Compound & Symmetry & System & Method & Magnetic moment per atom [Bohr magnetons per atom] & experiment \\
\hline
Rb$_{3}$Y$_{2}$PuO$_{6}$ & C2/m & - & r2SCAN+U & 0.00 & - \\
Fe2Pd3Pt & Cmmm & - & DFT (r2SCAN) & 1.32 & - \\
tetragonal Nb$_{4}$N$_{3}$ & - & - & DFT (PBEsol) & 0.00 & - \\
L10 CoPt & - & +0.5% uniaxial strain along [001] & DFT (r2SCAN) & 1.22 & unstrained CoPt (P4/mmm): net moment = 1.2 μB/atom \\
WCl4 & C2/m & - & BEEF-vdW & 0.00 & - \\
CoPdRhS$_{4}$ & Imma & - & DFT (r2SCAN) & 0.00 & - \\
K$_{8}$Li$_{3}$Cr$_{4}$O$_{16}$ & P1 & - & r2SCAN+U & 0.10 & - \\
Mn$_{2}$MoO$_{6}$ & C2/m & - & r2SCAN+U & 0.00 & - \\
Pb$_{3}$CdSe$_{4}$ & R$\bar{3}$m & - & r2SCAN+rVV10 & 0.00 & - \\
OsCl4F2 & P-1 & - & r2SCAN+rVV10 & 0.29 & - \\
Sc$_{2}$TiSnC & P4/mmm & - & DFT (r2SCAN) & 0.00 & - \\
Eu$_{2}$OI$_{2}$ & Ibam & - & r2SCAN+rVV10 & 2.80 & - \\
YSnVS$_{5}$ & P2$_{1}$/m & - & r2SCAN+rVV10 & 0.00 & - \\
BaEuCl2F2 & P4mm & - & DFT (r2SCAN) & 1.17 & - \\
Fe$_{4}$Ni$_{2}$GeSi & P$\bar{4}$m2 & - & DFT (r2SCAN) & 1.37 & - \\
HfWRu & Pmma & - & DFT (r2SCAN) & 0.00 & - \\